Crystal; Space group; System; Method; Remark; Result; measured
GdTbAg2Te4; Cmm2; -; HSE06; 4f levels left out; "calculated Eg^dir 1.50 eV; calculated energy gap including spin-orbit interaction 1.43 eV"; -
Ag2Ni3F8; C2/m; -; HSE06; -; calculated Eg^dir 4.24 eV; -
CaMg7Si4; P-43m; -; r2SCAN; -; calculated Eg^dir 0.68 eV; -
GaV2O4; Cm; -; r2SCAN+U; -; calculated Eg^dir 0.49 eV; -
Be3Al2C3; R3m; -; HSE06; -; calculated Eg^dir 3.74 eV; -
SrZnO2; P3_121; -; HSE06; -; "calculated Eg^dir 3.85 eV; calculated energy gap including spin-orbit interaction 3.85 eV"; SrZnO2 (Pnma): band gap 3.95 eV (nanostructure, optical absorption edge)
Zr3Ni4Bi2Sb2; I-42m; -; HSE06; -; "calculated Eg^dir 1.29 eV; calculated energy gap including spin-orbit interaction 0.73 eV; calculated direct band gap with SOC 1.12 eV"; -
Tl3TeF; Pm-3m; -; HSE06; -; "calculated Eg^dir 1.07 eV; calculated energy gap including spin-orbit interaction 0.18 eV; calculated direct band gap with SOC 0.80 eV"; -
Sb7O6F9; Aem2; -; HSE06; -; "calculated Eg^dir 4.06 eV; calculated energy gap including spin-orbit interaction 4.01 eV"; -
K3Na4Si3(BF4)F18; Imm2; -; r2SCAN; -; calculated Eg^dir 8.23 eV; -
NaCeP2Se6; P2_1/c; lattice parameters and atomic positions from r2SCAN+rVV10; HISS; -; calculated Eg^dir 3.32 eV; -
(NH4)2HgCl4; Cmce; -; HSE06+D3; -; "calculated Eg^dir 3.15 eV; volumetric mass density 2.78 g/cm^3; energy above the lowest-energy combination of other phases 16 meV atom⁻¹"; -